Computed values

| Crystal | Space group | System | Functional | Remark | Result | experiment |
|---|---|---|---|---|---|---|
| HfMgN₂ | R3̄m | - | r2SCAN meta-GGA | - | rms displacement along one axis at 0 K (Mg) 0.051 Å; rms displacement along one axis at 0 K (Hf) 0.027 Å; rms displacement along one axis at 0 K (N) 0.050 Å | - |
| Sr₄BaN₂Te₂ | C2/m | - | PBEsol0 | - | theoretical band gap 2.21 eV | - |
| CsCl-type CuSc | - | - | r2SCAN meta-GGA | - | vibrational free energy (50 K) 26 meV/atom; vibrational free energy (100 K) 22 meV/atom; vibrational free energy (200 K) 0.0 meV/atom; vibrational free energy (298 K) -33 meV/atom; vibrational free energy (600 K) -177 meV/atom; vibrational free energy (1000 K) -429 meV/atom | - |
| Ga₂S₂Te | Cc | uniaxial ε_[100] = +3%, ε⊥ = 0 | DFT (PBEsol) | - | lowest optical phonon at the zone centre (negative if imaginary) 50.31 cm⁻¹ | - |
| Y4Pd3Si | Pmm2 | (011) surface, ending in Y over Y, Pd and Si | r2SCAN meta-GGA | - | work function 3.04 eV | - |
| Pb₂AsI | R3̄m | - | DFT (PBEsol) | - | lowest optical phonon at the zone centre (negative if imaginary) 52.09 cm⁻¹ | - |
| NiMg₇O₈ | P4/mmm | neutral O vacancy, 2e site (0, 0.5, 0.5), under O-rich conditions | r2SCAN+U | - | change of net moment 0.0 μB | - |
| Ni₂CoMgC | P4/mmm | - | r2SCAN meta-GGA | - | resistivity from phonons at 300 K (in the basal plane) 64.26 μΩ cm; resistivity from phonons at 300 K (along c) 54.20 μΩ cm; electron-phonon coupling constant λ 1.226; electrons' mean free path at 300 K 4.230 nm | - |
| Mg₅Y₂ | Ibam | - | r2SCAN meta-GGA | - | plasma frequency 3.20 eV; rms Fermi velocity 3.49 ×10⁵ m/s; resistivity times mean free path 18.1 ×10⁻¹⁶ Ω m²; lowest plasma frequency 2.94 eV; highest plasma frequency 3.34 eV; resistivity times mean free path along best axis 16.7 ×10⁻¹⁶ Ω m² | - |
| TlDySe2 | R-3m | - | r2SCAN+SOC | - | undoped conductivity over relaxation time (a, 900 K) 0.0016 ×10¹⁸ per Ω m s; undoped conductivity over relaxation time (c, 900 K) 0.0028 ×10¹⁸ per Ω m s | - |
| SrS | P6₃/mmc | - | r2SCAN meta-GGA | - | volume 27.6 Å³ per atom | SrS (Fm-3m): volume 27.27 Å³/atom (diffraction) |
| MgNi7As2 | I4/mmm | - | r2SCAN meta-GGA | - | energy of formation -0.15 eV per atom | - |
| InCu₂Se₂S (0 1 0) surface | Cc | 17.6 Å thick layer | r2SCAN meta-GGA | - | mean distance to the nearest neighbour 2.331 Å; distance between the film's outermost nuclei 16.09 Å; shortest distance between two atoms 2.193 Å | - |
| Al₄BAs₃Sb₂ | R3m | P = 0.5 GPa | PET-OMat-S (machine-learned potential) | without LO-TO splitting | top optical phonon 597 cm⁻¹ | - |
| GaV₉Ge₂ | Pmmm | - | r2SCAN meta-GGA | - | states at the Fermi level per eV per atom of its element (V 3d) 1.45; states at the Fermi level per eV per atom of its element (Ga 4s) 0.021; states at the Fermi level per eV per atom of its element (Ga 4p) 0.30; states at the Fermi level per eV per atom of its element (Ge 4s) 0.018; states at the Fermi level per eV per atom of its element (Ge 4p) 0.18 | - |
| IrBi₆O₁₂ | R3̄ | - | r2SCAN meta-GGA | - | density 9.44 g/cm³; energy above competing phases 17 meV/atom; cohesive energy 4.07 eV/atom | - |
| IrRuMnGe | F4̄3m | - | r2SCAN meta-GGA | - | states at the Fermi level per eV per atom of its element (Mn 3d) 0.35; states at the Fermi level per eV per atom of its element (Ru 4d) 0.52; states at the Fermi level per eV per atom of its element (Ir 5d) 0.29; states at the Fermi level per eV per atom of its element (Ge 4s) 0.012; states at the Fermi level per eV per atom of its element (Ge 4p) 0.085 | - |
| Mn₄AgO₈ | C2/m | - | r2SCAN+U | - | magnetisation 0.91 T; spin polarisation at Fermi level 100 % | - |
| HgSbI | C2/m | - | r2SCAN+rVV10 | - | hole mass (at 8° from the normal to the ab plane) 0.17 m_e; hole mass (along b) 1.0 m_e; hole mass (at 8° from a) 2.7 m_e | - |
| NbTi₆Sb | Amm2 | - | r2SCAN meta-GGA | - | mean Bader charge (Ti) 0.46 e; mean Bader charge (Nb) -1.08 e; mean Bader charge (Sb) -1.67 e | - |
| FeHo₇I₁₂ | R3̄ | - | r2SCAN+rVV10 | 4f levels left out | energy above hull 0.0 meV/atom; density 6.37 g/cm³; net moment without 4f moments 1 μB per formula unit | density 6.323 g/cm³ (single crystal, 293 K, X-ray density, single-crystal X-ray diffraction) |
| BiCuP2Se6 | R-3 | - | r2SCAN+SOC | The undoped crystal's own electrons and holes change the coefficient by 10 μV/K or more up to 10¹⁸ per cm³ at 900 K, and the second set's often at heavier doping and lower temperature too. Those values hang on the gap, and on giving electrons and holes the same relaxation time. r2SCAN usually makes a gap too narrow | undoped Seebeck coefficient with scattering by density of states (900 K) -620 μV/K | - |
| interface between iridium(001) and hafnium disilicide (111) (C49 structure) | - | - | r2SCAN+rVV10 | - | spacing 1.22 Å | - |
| AgSbCl₄ | C2/c | - | r2SCAN+rVV10 | - | nearest neighbours (Sb–Cl) 2.43 Å; nearest neighbours (Ag–Cl) 2.68 Å | - |
| NpAgFrSe₃ | Cmcm | - | r2SCAN+rVV10 | - | mean electron mass 4.70 electron masses | - |
| amorphous La2Hf2O7 | - | Ge on Hf's site, mean over sites | HSE06 hybrid DFT | this method failed its lab check; a learned potential made the glass | effective correlation energy U (charge -1) -1.49 eV | - |
| PuRb₂F₇ | C2/c | - | r2SCAN+U | - | energy above hull 5 meV/atom; density 5.61 g/cm³ | - |
| Ti5Si2Sb2 | Cmce | - | r2SCAN meta-GGA | - | energy of formation -0.73 eV per atom | - |
| HoTl₃Sb₂Se₆ | C2/m | - | r2SCAN+rVV10 shifted to the HSE06 gap | - | refractive index at long wavelengths 3.72; electronic permittivity 13.8; refractive index at 589 nm 4.98; birefringence at long wavelengths 0.070; birefringence at 589 nm 0.095; onset of direct absorption at 1 per μm 1.58 eV | - |
| In₂Mg₂Ba₃ | Pbcm | - | r2SCAN meta-GGA | - | volume 37.6 Å³ per atom | - |
| CuNiGdSi₂ | I4̄m2 | - | r2SCAN meta-GGA | - | volume 15.4 Å³ per atom | - |
| SrMgSn6 | Amm2 | - | r2SCAN meta-GGA | - | density 5.91 g/cm³ | - |